Compound & Space group & Case & Theory & Result & measured \\
\hline
SrRuF6 & P-1 & - & r2SCAN shifted to the HSE06 gap & zero-frequency electronic refractive index 1.67; clamped-ion dielectric permittivity ε(∞) 2.78; index of refraction n for 589 nm light 1.70; Δn (long-wavelength limit) 0.074; Δn(589 nm) 0.078; optical absorption edge at 1 μm⁻¹ (direct transitions only) 2.58 eV & - \\
ordered ZrTa0.5Nb0.5Ge & Immm & - & r²SCAN & avg. Bader charge (Zr) 1.38 e; avg. Bader charge (Ta) 0.33 e; avg. Bader charge (Nb) 0.36 e; avg. Bader charge (Ge) -1.72 e & - \\
YAs/ZnO(10-10) Schottky junction & - & - & r²SCAN & interfacial energy per unit area (γ_int) -0.46 J/m^2 & - \\
CaLa3Pd8 & R3m & - & r²SCAN & unscreened free-electron (Drude) plasma energy 3.01 eV; position of the lowest plasmon resonance 8.62 eV; −ε′/ε″ (633 nm) 0.08; solar-weighted absorptance of an optically thick sample 43 %; daylight transmittance of a 10 nm film 26 %; spectral extent of optical hyperbolicity 0.00 eV & - \\
BaPdTeO6 & P312 & antisite Pd on the Te sublattice (Pd_Te) & r2SCAN with HSE06 band edges & emission bandwidth at 300 K for hole capture by a center of charge -1 0.39 eV & - \\
CaBiO(CO3)F & Pcca & - & r2SCAN shifted to the HSE06 gap & RI at 589 nm (along a) 1.98; index of refraction along b at a wavelength of 589 nm 1.94; refractive index for 589 nm light polarised parallel to the c-axis 1.97 & - \\
AuAsTeO6 & P-31c & - & r²SCAN & Au-5d N(EF) per eV per Au atom 0.48; As-4s N(EF) per eV per As atom 0.003; As-4p N(EF) per eV per As atom 0.001; Te-5s N(EF) per eV per Te atom 0.004; Te-5p N(EF) per eV per Te atom 0.001; O-2p N(EF) per eV per O atom 0.029 & - \\
Pd15Sn4Sb & P4/mmm & - & r²SCAN & avg. Bader charge (Pd) -0.27 e; avg. Bader charge (Sn) 0.86 e; avg. Bader charge (Sb) 0.66 e & - \\
SrN2 & C2/c & - & r²SCAN & log-log slope of magnetic moment versus volume 0.62; modulus of hydrostatic compression 67.1 GPa & SrN2 (I4/mmm): bulk modulus = 78 GPa (298 K, synchrotron powder XRD in a diamond-anvil cell) \\
NaV3(PO4)3 & Ima2 & - & r²SCAN & mean atomic volume 11.8 Å³/atom & NaV3(PO4)3 (Imma): volume = 11.77 Å³/atom (diffraction) \\
CoMnAlO4 & P4122 & - & HSE06 & computed minimum direct energy gap 2.72 eV & - \\
InGa6As5Sb2 & Imm2 & - & PBEsol & mean atomic volume 25.0 Å³/atom & - \\